Computed values

| crystal | space group | system | method | remark | result | experiment |
|---|---|---|---|---|---|---|
| Mg2ZnTeO6 | R3 | - | DFT (r2SCAN) | - | spontaneous polarization P_s 77.2 μC/cm²; switching energy barrier ΔE (upper limit) 104 meV per atom; upper bound on the polar well depth 54.4 meV per atom; upper limit on the intrinsic ferroelectric switching field E_sw 74.6 MV/cm; energy of the nonpolar reference structure relative to the polar phase 54.4 meV per atom | - |
| FeAs | P63/mmc | - | DFT (r2SCAN) | - | density of electronic states at ε_F 0.53 per eV per atom | - |
| YBiSe3 | P21/m | Bi on Se's site, site 2e at 0.75 0.25 -0.02 | DD-RSH-CAM | - | (0/3+) thermodynamic transition level above the valence band edge 0.67 eV; (0/3+) thermodynamic transition level below the conduction band edge 1.38 eV; acceptor ionization energy (-/0) 0.85 eV; (-/0) thermodynamic transition level below the conduction band edge 1.20 eV | - |
| Cu2InGa3 | P-4m2 | - | DFT (r2SCAN) | - | intensity reflection coefficient at 450 nm 81 %; intensity reflection coefficient at 550 nm 74 %; intensity reflection coefficient at 633 nm 64 %; intensity reflection coefficient at 650 nm 62 % | - |
| CrMgRbCl6 | P312 | - | r2SCAN+U+rVV10 | - | m*_DOS (electrons) 9.8 m_e; effective density of states in the conduction band at 300 K 7.7e+20 per cm³; CB1–CB2 separation within the CBM spin channel 0.00 eV; absolute energy difference between the majority- and minority-spin conduction band edges 1.29 eV; effective mass of holes 8.6 m_e; m_dh* 5.5 m_e | - |
| Cd2Zn2TeSe3 | C2 | at 300 K | r2SCAN+rVV10 | - | heat-carrier mean free path (median) 110 nm; median group speed of heat-conducting phonon modes 2.0 km s⁻¹; median τ of heat-carrying phonons 57 ps | - |
| Sc2Ba3O7 | I4/mmm | - | DFT (r2SCAN) | - | ρλ along the worst axis 44.7 ×10⁻¹⁶ Ω m²; spin polarization P of the electric current -100 % | - |
| Zn2MgO3 | Immm | - | DFT (r2SCAN) | - | r2SCAN high-frequency relative permittivity 4.10 | - |
| Nb6RhPd | I4/mmm | - | DFT (r2SCAN) | - | ρλ along the worst axis 12.8 ×10⁻¹⁶ Ω m² | - |
| Na5TeO6 | C2/m | - | hybrid DFT (HSE06) | - | calculated electronic band gap 0.49 eV | - |
| LaGeS3 | P21/c | - | r2SCAN + spin-orbit coupling | - | energy separation of the spin-split valence bands 0.00 meV; coefficient α of the SOC-induced valence-band spin splitting 0.00 eV Å; spin splitting Δ_CB 0.00 meV; conduction band spin splitting parameter α_c 0.00 eV Å | - |
| LaCuO3 | R-3c | -1% uniaxial strain along [11-20] | PET-MAD-S 1.6 (machine-learned potential) | - | volume per atom 11.3 Å3/atom | unstrained LaCuO3 (R-3c): volume = 11.54 Å³/atom (diffraction) |
| TbNi5Ge3 | Pnma | - | DFT (r2SCAN) | - | intraband plasma frequency 2.68 eV; root-mean-square Fermi velocity 2.94 ×10⁵ m/s; resistivity–mean free path product (ρλ) 21.3 ×10⁻¹⁶ Ω m²; ħω_p,min 1.88 eV; largest principal plasma frequency 3.64 eV; resistivity × MFP along the best axis 12.1 ×10⁻¹⁶ Ω m² | - |
| TiVHf2S8 | P-3m1 | - | HSE06+D3(BJ) | doubtful: the gap is so narrow that the bands may be inverted | hole effective mass (harmonic mean over directions) 0.110 m_e | - |
| C8H5ClO3 | P21/c | - | r2SCAN+rVV10 | - | electron effective mass along [010] 4.7 m_e; m_e* at 4° from c 40 m_e | - |
| IrMnTiGe | F-43m | - | MS2 | - | formation energy per atom -0.65 eV per atom | - |
| Pd3Se4 | R-3m | - | r2SCAN+rVV10 | - | Pd 4d PDOS at E_F (states/eV/Pd atom) 0.23; Se 4p PDOS at E_F (states/eV/Se atom) 0.41 | - |
| SrNiF6 | R-3m | at 16 GPa | hybrid DFT (HSE06) | - | change in cell volume -15.57 % | - |
| Pt6CrMo | P4/mmm | - | DFT (r2SCAN) | - | density of states at the Fermi level with spin-orbit coupling 0.74 per eV per atom | - |
| ZnO | Pm-3m | - | DFT (PBEsol) | - | volume per atom 9.2 Å3/atom | ZnO (P63mc): volume = 11.90 Å³/atom (293 K, diffraction) |
| Ga5Rh2Ca | Immm | - | DFT (r2SCAN) | - | electric field gradient (EFG) V_zz at calcium nuclei 2.74 ×10²¹ V/m²; asymmetry parameter η of the Ca EFG tensor 0.10; Ca quadrupolar coupling magnitude 2.70 MHz; highest pure quadrupole resonance frequency of calcium 0.578 MHz; electric field gradient (EFG) V_zz at rhodium nuclei -5.83 ×10²¹ V/m²; asymmetry parameter η of the Rh EFG tensor 0.57 | - |
| PdZr2Hf | P4/mmm | - | HISS | - | softest optical mode frequency at q = 0 (negative if unstable) 89.90 cm-1 | - |
| Ag4PdCa | F-43m | - | DFT (r2SCAN) | - | intensity reflection coefficient at 450 nm 47 %; intensity reflection coefficient at 550 nm 61 %; intensity reflection coefficient at 633 nm 66 %; intensity reflection coefficient at 650 nm 68 % | - |
| IrSe2 | Pnma | - | DFT (r2SCAN) | - | cell length a 21.14 Å; b lattice parameter 3.763 Å; cell parameter along the c axis 5.980 Å | a = 20.94, b = 3.74, c = 5.93 Å (diffraction, on the paper's own axes) |